Q: What does r²SCAN give for La2CoAgZn (P4/mmm)?
A: The convex hull distance ΔE_hull is 106 meV/atom, the cohesive energy Ec is 3.53 eV atom⁻¹, the electronic DOS g(EF) is 0.55 per eV per atom, the Sommerfeld constant without mass enhancement is 6.45 mJ/(mol K²) and the density is 6.77 g cm⁻³.

Q: What does PBEsol+DMFT give for TaNi2Si2 (I4/mmm)?
A: The electronic specific heat coefficient is 4.855 mJ/(mol K²).

Task: estimate the PBEsol+DMFT result for CoIr6Al (P4/mmm) (on the lattice of CoCu6Al).
Answer: electronic specific heat coefficient 13.344 mJ/(mol K²)

Q: What does r2SCAN+rVV10 give for SrCa2P2 (P-3m1)?
A: The vibrational contribution to the entropy at 50 K is 14.5 J/(mol K), the vibrational contribution to the entropy at 100 K is 51.0 J/(mol K), the vibrational contribution to the entropy at 200 K is 115.0 J/(mol K), the vibrational contribution to the entropy at 298 K is 160.0 J/(mol K), the vibrational contribution to the entropy at 600 K is 244.0 J/(mol K) and the vibrational contribution to the entropy at 1000 K is 307.0 J/(mol K).

Q: What does r²SCAN give for Rb3V5O14 (P31m)?
A: The CV,m at 50 K is 114 J/(mol K), the CV,m at 100 K is 213 J/(mol K), the CV,m at 200 K is 341 J/(mol K), the CV,m at 298 K is 411 J/(mol K), the CV,m at 600 K is 499 J/(mol K) and the CV,m at 1000 K is 530 J/(mol K).

Q: What does r2SCAN+rVV10 give for amorphous Si27.7B7.9Al3.3Ca2.5O26.4N32.2 (remark: a learned potential made the glass)?
A: The vibrational entropy S_vib at 300 K is 1.40 k_B per atom and the zero-point energy (ZPE) is 111 meV/atom.

Q: What does r2SCAN, harmonic give for Th3Pd2Si4 (C2/m)?
A: The ratio of the frequencies just above and just below the lowest phonon gap in r2SCAN (1 for a gapless spectrum) is 1.09, the r2SCAN-calculated energy of zero-point motion is 33.6 meV/atom and the vib. entropy (298 K, r2SCAN) is 305.1 J/(mol K).

Task: estimate the r2SCAN, quasi-harmonic to first order, at constant pressure, with the electrons' part, if any result for Ba3Zr2O7 (I4/mmm).
Answer: heat capacity at constant pressure at 300 K (r2SCAN) 258 J/(mol K)

Task: estimate the PBEsol+DMFT at 600 K with a fixed double counting result for Ti2MoAu (Fm-3m) (double counting: fixed, bands: pbesol, kelvin: 600).
Answer: magnetic-ion PDOS normalized to the total DOS at the poorer DMFT gap edge (0 when the gap is absent or determined by a wide band) 0.00 % and electronic heat capacity coefficient by DMFT 10.88 mJ/(mol K²)

Task: estimate the r2SCAN+U result for Rb2Co(H2P2O7)2·2H2O (P-1).
Answer: vibrational contribution to the entropy at 50 K 65 J/(mol K), vibrational contribution to the entropy at 100 K 170 J/(mol K), vibrational contribution to the entropy at 200 K 353 J/(mol K), vibrational contribution to the entropy at 298 K 505 J/(mol K), vibrational contribution to the entropy at 600 K 862 J/(mol K) and vibrational contribution to the entropy at 1000 K 1184 J/(mol K)

Task: estimate the r2SCAN+rVV10 result for amorphous Se-Ge-S (39 at.% Ge and 8 at.% S, balance Se) (remark: a learned potential made the glass).
Answer: vibrational entropy S_vib at 300 K 4.64 k_B per atom and zero-point energy (ZPE) 29.3 meV/atom

Task: estimate the r2SCAN+rVV10 result for CsCoUSe3 (P21/m).
Answer: convex hull distance ΔE_hull 9 meV/atom, cohesive energy Ec 4.55 eV atom⁻¹, electronic DOS g(EF) 0.36 per eV per atom, Sommerfeld constant without mass enhancement 5.10 mJ/(mol K²), density 6.05 g cm⁻³ and heat of formation with spin-orbit effects included -1.233 eV atom⁻¹

Task: estimate the r²SCAN result for La3Ga3Al8 (Immm).
Answer: convex hull distance ΔE_hull 64 meV/atom, cohesive energy Ec 3.94 eV atom⁻¹, electronic DOS g(EF) 0.29 per eV per atom, Sommerfeld constant without mass enhancement 9.7 mJ/(mol K²) and density 4.75 g cm⁻³

Task: estimate the r²SCAN result for BaPdGe2 (R-3m).
Answer: convex hull distance ΔE_hull 22 meV/atom, cohesive energy Ec 4.14 eV atom⁻¹, electronic DOS g(EF) 0.34 per eV per atom, Sommerfeld constant without mass enhancement 3.24 mJ/(mol K²) and density 6.75 g cm⁻³

Q: What does r²SCAN give for Mn5Fe (Cmmm)?
A: The convex hull distance ΔE_hull is 35 meV/atom, the cohesive energy Ec is 3.43 eV atom⁻¹, the electronic DOS g(EF) is 0.50 per eV per atom, the Sommerfeld constant without mass enhancement is 7.14 mJ/(mol K²) and the density is 6.77 g cm⁻³.

Task: estimate the r²SCAN result for Mn3Zn10 (Fmm2).
Answer: convex hull distance ΔE_hull 44 meV/atom, cohesive energy Ec 1.93 eV atom⁻¹, electronic DOS g(EF) 0.30 per eV per atom, Sommerfeld constant without mass enhancement 9.2 mJ/(mol K²) and density 7.34 g cm⁻³

Q: What does PBEsol+DMFT give for NiAl4 (I4/m) ((001)-plane biaxial strain: -1.2%)?
A: The electronic specific heat coefficient is 5.190 mJ/(mol K²).

Q: What does r²SCAN give for Mg2Ir4In2B (I4/mmm)?
A: The convex hull distance ΔE_hull is 39 meV/atom, the cohesive energy Ec is 5.15 eV atom⁻¹, the electronic DOS g(EF) is 0.25 per eV per atom, the Sommerfeld constant without mass enhancement is 5.31 mJ/(mol K²), the density is 12.83 g cm⁻³ and the heat of formation with spin-orbit effects included is -0.367 eV atom⁻¹.

Q: What does r²SCAN give for Hf4Al11Si (Pmmm)?
A: The convex hull distance ΔE_hull is 24 meV/atom, the cohesive energy Ec is 4.77 eV atom⁻¹, the electronic DOS g(EF) is 0.31 per eV per atom, the Sommerfeld constant without mass enhancement is 11.7 mJ/(mol K²), the density is 6.47 g cm⁻³ and the heat of formation with spin-orbit effects included is -0.413 eV atom⁻¹.

Task: estimate the r2SCAN+rVV10 result for amorphous Ge21In20P12Se47 (remark: a learned potential made the glass).
Answer: vibrational entropy S_vib at 300 K 4.74 k_B per atom and zero-point energy (ZPE) 28.0 meV/atom

Measurements on Si (Fd-3m) find a heat capacity of 20 J/(mol K) (300 K).
Task: estimate the PBEsol, quasi-harmonic to first order, at constant pressure, with the electrons' part, if any result for 9R-Si (R-3m).
Answer: Cp at 300 K (PBEsol) 20.1 J/(mol K)

Q: What does r²SCAN give for β-MgPd3?
A: The CV,m at 50 K is 31.2 J/(mol K), the CV,m at 100 K is 66.0 J/(mol K), the CV,m at 200 K is 88.8 J/(mol K), the CV,m at 298 K is 94.4 J/(mol K), the CV,m at 600 K is 98.4 J/(mol K) and the CV,m at 1000 K is 99.2 J/(mol K).

Q: What does PET-MAD, harmonic, on a structure that the potential relaxed and DFT didn't give for TiGa2Sn2 (Immm)?
A: The upper edge divided by lower edge of the lowest-frequency gap in the phonon spectrum computed with a machine-learning force field (1 without a gap) is 1, the ZPE (MLIP) is 25.6 meV/atom and the MLIP vibrational entropy S_vib at 298 K is 195.5 J/(mol K).

Q: What does r²SCAN give for Sc4PtCu2Ag (R-3m)?
A: The convex hull distance ΔE_hull is 17 meV/atom, the cohesive energy Ec is 4.60 eV atom⁻¹, the electronic DOS g(EF) is 0.63 per eV per atom, the Sommerfeld constant without mass enhancement is 11.84 mJ/(mol K²), the density is 7.07 g cm⁻³ and the heat of formation with spin-orbit effects included is -0.548 eV atom⁻¹.

Task: estimate the r²SCAN result for Y6RhZn (I4/mmm).
Answer: convex hull distance ΔE_hull 88 meV/atom, cohesive energy Ec 4.23 eV atom⁻¹, electronic DOS g(EF) 0.73 per eV per atom, Sommerfeld constant without mass enhancement 13.76 mJ/(mol K²) and density 5.29 g cm⁻³

Q: What does r2SCAN+rVV10 give for BaCu2AlSe4 (I222)?
A: The convex hull distance ΔE_hull is 92 meV/atom, the cohesive energy Ec is 4.09 eV atom⁻¹, the electronic DOS g(EF) is 0.48 per eV per atom, the Sommerfeld constant without mass enhancement is 9.12 mJ/(mol K²) and the density is 5.19 g cm⁻³.

Q: What does PBEsol+DMFT give for LiCa2RuO6 (I4/m) (+0.8% uniaxial deformation along [110])?
A: The electronic specific heat coefficient is 21.19 mJ/(mol K²).

Task: estimate the r²SCAN result for YZn2Ge (P4/mmm).
Answer: convex hull distance ΔE_hull 177 meV/atom, cohesive energy Ec 3.16 eV atom⁻¹, electronic DOS g(EF) 0.26 per eV per atom, Sommerfeld constant without mass enhancement 2.44 mJ/(mol K²) and density 6.51 g cm⁻³

Task: estimate the r2SCAN+rVV10 result for PdPtAuTe4 (Imma).
Answer: convex hull distance ΔE_hull 67 meV/atom, cohesive energy Ec 3.75 eV atom⁻¹, electronic DOS g(EF) 0.35 per eV per atom, Sommerfeld constant without mass enhancement 5.88 mJ/(mol K²), density 9.13 g cm⁻³ and heat of formation with spin-orbit effects included -0.251 eV atom⁻¹

Q: What does r²SCAN give for Li4MnSc3S8 (R-3m)?
A: The convex hull distance ΔE_hull is 20 meV/atom, the cohesive energy Ec is 4.62 eV atom⁻¹, the electronic DOS g(EF) is 0.13 per eV per atom, the Sommerfeld constant without mass enhancement is 4.8 mJ/(mol K²) and the density is 2.81 g cm⁻³.

Task: estimate the r2SCAN+rVV10 result for La3AgGeTe7 (P63).
Answer: vibrational contribution to the entropy at 50 K 100 J/(mol K), vibrational contribution to the entropy at 100 K 241 J/(mol K), vibrational contribution to the entropy at 200 K 427 J/(mol K), vibrational contribution to the entropy at 298 K 541 J/(mol K), vibrational contribution to the entropy at 600 K 748 J/(mol K) and vibrational contribution to the entropy at 1000 K 900 J/(mol K)

Task: estimate the r²SCAN result for LiRhO2 (Fd-3m).
Answer: vibrational contribution to the entropy at 50 K 2.8 J/(mol K), vibrational contribution to the entropy at 100 K 13.2 J/(mol K), vibrational contribution to the entropy at 200 K 42.8 J/(mol K), vibrational contribution to the entropy at 298 K 70.4 J/(mol K), vibrational contribution to the entropy at 600 K 130.8 J/(mol K) and vibrational contribution to the entropy at 1000 K 179.6 J/(mol K)